DFT results

HSE06 gives LaZn3P3 [P63/m] a calculated least direct gap of 1.48 eV and a calculated band gap with spin-orbit coupling of 1.08 eV. In the lab, LaZn3P3 (hexagonal ScAl3C3-type, P63/mmc) shows a band gap of 0.4 eV (powder, UV-Vis diffuse reflectance). r2SCAN gives the (001) facet of intermetallic LaPt2Sn2 [#11] (top layer half a plane of La, then Sn) a work function of 2.71 eV. r2SCAN predicts that Au2MnSn [P4/mmm] has a magnetisation of 0.67 T and a spin polarisation at Fermi level of -27 %. r2SCAN+U predicts that RbNiSbF6 [P3] has a Curie Weiss temperature of -0.85 K. r2SCAN gives the (100) surface of FeCr2Te4 [C2/m] (ending in half a plane of Fe over 2 Te) a work function of 4.38 eV. r2SCAN predicts that Ba2Ho(BO3)2Cl [P21/m] has a bulk over shear modulus of 2.32, a longitudinal sound speed of 4.86 km/s, a transverse sound speed of 2.54 km/s, a mean sound speed of 2.84 km/s, a Debye temperature of 337 K and a minimum lattice thermal conductivity of 0.88 W/(m K). r2SCAN+rVV10 gives Pm-3m ScAl3(110) on P-4m2 InGaP2(100) [zincblende (110)] (remark: this method failed a lab check: work of separation) a work of separation of 1.91 J/m². r2SCAN + spin-orbit coupling gives holes in Ga3PTe3 [#8] (remark: The undoped crystal's own electrons and holes change the coefficient by 10 μV/K or more up to 10¹⁹ per cm³ at 300 K, up to 10²⁰ at 600 K and up to 10²⁰ at 900 K, and the second set's often at heavier doping and lower temperature too. Those values, of which some even have their sign reversed, hang on the gap, and on giving electrons and holes the same relaxation time. r2SCAN usually makes a gap too narrow. HSE06 gives these bands a gap of 0.38 eV) a Seebeck coefficient at 600 K (doping 1e+18 per cm³) of -75 μV/K, a Seebeck coefficient at 600 K (doping 1e+19 per cm³) of -11 μV/K, a Seebeck coefficient at 600 K (doping 1e+20 per cm³) of 169 μV/K and a Seebeck coefficient at 600 K (doping 1e+21 per cm³) of 49 μV/K. r2SCAN+rVV10 with HSE06 band edges predicts that a Se vacancy defect (Vac_Se) in Bi2GeSe4 [#166] (site 6c at 0 0 0.13, in the growth that favours it most) (remark: further charges may be stable) has a formation energy with Fermi level at valence band top (charge +2) of 0.06 eV and a formation energy with Fermi level at valence band top (charge 0) of 1.40 eV. r2SCAN+rVV10 gives the Ag(100)/arsenene monolayer junction a unrelaxed work of separation of 0.801 J/m², a spacing of 2.53 Å, a work function of the contact of 4.32 eV and a change of vacuum level on adding the sheet of -0.149 eV. r2SCAN predicts that the zirconium copper silicide ZrCu2Si [#194] has a reflectance at 589 nm of 55.54 %, a refractive index at 589 nm of 4.428, an extinction coefficient at 589 nm of 3.221, a refractive index at 193 nm of 1.762 and an extinction coefficient at 193 nm of 2.352. PBEsol gives the potassium lanthanum sulfide KLaS2 [#194] a lowest optical phonon at the zone centre (negative if imaginary) of 37.01 cm⁻¹, a mean electronic relative permittivity of 4.862, a long-wavelength refractive index (mean over directions) of 2.205 and a birefringence (extraordinary less ordinary index) of -0.296. r2SCAN predicts that CoGe [Pnma] (remark: The state that began with all its spins parallel has moments of quite other sizes, and lies 55 meV per spin above this order in r2SCAN, which is far less than in the model. So its spins don't follow the model, and none of these values can be relied on) has a Neel temperature of 510 K, a mean field temperature of 717 K, a Curie Weiss temperature of -318 K, a magnon bandwidth of 660 meV, a fastest magnon speed of 160 km/s and a slowest magnon speed of 53 km/s. r2SCAN predicts that a dilute Mo solute in inverse perovskite Ti3AlN (remark: it replaces Al) has a heat of solution at saturation of 0.28 eV and a change of volume of 0.6 Å³ per solute atom. LDA gives Li2HgSiS3Se [#8] (remark: doubtful: it includes the strain energy of another functional's geometry) a formation energy of -0.90 eV per atom. PBEsol predicts that the calcium lanthanum silicide CaLaSi2 [#26] has a lowest optical phonon at the zone centre (negative if imaginary) of 86.92 cm⁻¹, an electron-phonon coupling constant λ of 0.549 and an electrons' mean free path at 300 K of 2.675 nm. HSE06 predicts that Ba2CaSeO6 [#225] has a formation energy of -2.24 eV per atom. r2SCAN gives the sodium gallium oxide NaGaO2 [#166] a rms displacement at 298 K (Na, c) of 0.082 Å, a rms displacement at 298 K (Na, perpendicular to c) of 0.089 Å, a rms displacement at 298 K (Ga, c) of 0.067 Å, a rms displacement at 298 K (Ga, perpendicular to c) of 0.057 Å, a rms displacement at 298 K (O, c) of 0.069 Å and a rms displacement at 298 K (O, perpendicular to c) of 0.067 Å. MACE-MPA-0+D3(BJ) (machine-learned potential) predicts that ordered Cd0.2Mg0.8S0.4Se0.6 [#160] has an elastic constant C44 of 13.57 GPa, a Poisson's ratio (Hill average) of 0.364, a longitudinal speed of sound in a polycrystal of 4.699 km/s, a transverse speed of sound in a polycrystal of 2.172 km/s and an elastic Debye temperature of 248.4 K. PET-MAD-S 1.6 (machine-learned potential) gives the zirconium niobium nitride Zr3Nb2N5 [#12] a formation energy of -1.64 eV per atom. r2SCAN+rVV10 gives Ba3Sc2O5I2 [#139] an electron effective mass of 0.86 electron masses. r2SCAN gives intermetallic TiVTc2 [#123] a bulk modulus of 241 GPa. r2SCAN predicts that intermetallic YPd8 [#139] has a states at the Fermi level per eV per atom of its element (Y 4d) of 0.14 and a states at the Fermi level per eV per atom of its element (Pd 4d) of 1.06. r2SCAN and r2SCAN+rVV10 gives Se [#20] a static dielectric constant of 8.2. When Se (amorphous) is measured, the static permittivity is 6 (298 K, at 1 kHz).